Computed values

- K₃NdSm₂S₆ in C2/m, no. 12: r2SCAN+rVV10 energy spacing of the two uppermost valence bands 0.00 eV
- Au₇Ag₂ in P3̄1m, no. 162: PBEsol bulk modulus K 164 GPa
- BaSn₃Ge in Cm, no. 8: r2SCAN Ba 5p PDOS per atom integrated over occupied states 6.0, occupied Ba 5p band center relative to the Fermi level -14.50 eV, Sn 5s PDOS per atom integrated over occupied states 1.6, occupied Sn 5s band center relative to the Fermi level -7.09 eV, Sn 5p PDOS per atom integrated over occupied states 2.7, occupied Sn 5p band center relative to the Fermi level -3.08 eV
- Cd₂SeS in I4̄2d, no. 122: r2SCAN ordinary refractive index 2.446, refractive index for light polarized along the c axis 2.451 [experiment: Cd2SeS (alloy, P63mc): refractive index = 2.35 (film, transmission)]